First-principles data

Fe3Co3Ni2 [Fmmm] by N12 => net spin moment 1.7 Bohr magnetons per atom
tetragonal CsSrBi [P4/nmm, tetragonal] by r2SCAN+rVV10 => ΔE_hull 0.0 meV/atom, cohesive energy (E_coh) 2.66 eV/atom, mass density 4.84 g/cc, spin-orbit-corrected formation energy per atom -0.893 eV/atom
trigonal SrAgZn₂Si₂ [P3̄m1, trigonal] by HSE06 hybrid DFT => lowest zone-centre optic mode frequency (negative when imaginary) 68.70 cm⁻¹
trigonal Li₂Sn(BO₃)₂ [P3̄, trigonal] by r2SCAN+rVV10 => hole effective mass in the ab plane 3.6 m0
ScNb2Mg [P4/mmm] by DFT (PBEsol) (remark: without LO-TO splitting) => top zone-centre optical mode 327 cm⁻¹
Na2Al(CO3)(PO4) [P21/m] by r2SCAN meta-GGA => O 2p orbital occupancy per atom 5.0, VBM-referenced center of mass of the occupied O 2p partial DOS -2.89 eV
theta-Al₂O₃ [C2/m, monoclinic], (201̄) surface plane, Al termination above O, from the bulk band edges by r2SCAN meta-GGA => surface electron affinity 2.7 eV; vs experimental value: Al2O3 (phase not stated): surface electron affinity = 1 eV
orthorhombic BaNb₂O₆ [Pmma, orthorhombic] by r2SCANh => ΔEf -3.1 eV/atom
tetragonal PbVF₅ [I4/m, tetragonal] by r2SCAN+U => net spin moment 0.1 Bohr magnetons per atom
NiAs-type AuSn, -0.75% uniaxial strain along [0001] by LAK => mean atomic volume 25 A^3/atom; vs experimental value: unstrained AuSn (P63/mmc): volume = 22.35 Å³/atom (diffraction)
monoclinic MgGa₂GeO₆ [P2₁/c, monoclinic] by r2SCAN meta-GGA => mass density 4.99 g/cc, E_hull (compound itself excluded from the hull) 26 meV/atom, cohesive energy (E_coh) 5.03 eV/atom
Rb2GdYS4 [P-3m1] by HSE06 hybrid DFT => calculated electronic band gap 3.3 eV
ZrNi [Pmma] by r2SCAN meta-GGA => unscreened intraband plasma energy 4.18 eV, smallest principal Drude plasma energy ħω_p 3.36 eV, energy of the lowest-lying plasmon 15.09 eV, solar absorptance at zero transmittance 45 %, visible light transmittance of a 10 nm film 25 %, spectral extent of optical hyperbolicity 0.00 eV
orthorhombic Ta₂NbRh [Ama2, orthorhombic] by r2SCAN meta-GGA => 44 component of the elastic stiffness tensor in Voigt notation 165 GPa, 55 component of the elastic stiffness tensor in Voigt notation 82.1 GPa, 66 component of the elastic stiffness tensor in Voigt notation 82.2 GPa
triclinic KCuPu₂Cl₈ [P1̄, triclinic] by r2SCAN+rVV10 shifted to the HSE06 gap => refractive index in the long-wavelength limit 1.81, high-frequency dielectric constant 3.26, index of refraction at 589 nm 1.85, Δn(λ → ∞) 0.058, birefringence (λ = 589 nm) 0.073, V-number 17
amorphous B60H33C7 at 1.481 g/cm³ by r2SCAN+rVV10 (remark: a learned potential made the glass; the alloy has partly unmixed) => minimum thermal conductivity at 300 K (Cahill-Pohl model) 1.7 W m-1 K-1, high-temperature minimum thermal conductivity (Cahill model) 2.4 W m-1 K-1, longitudinal acoustic velocity 8.13 km/s, transverse acoustic velocity 5.04 km/s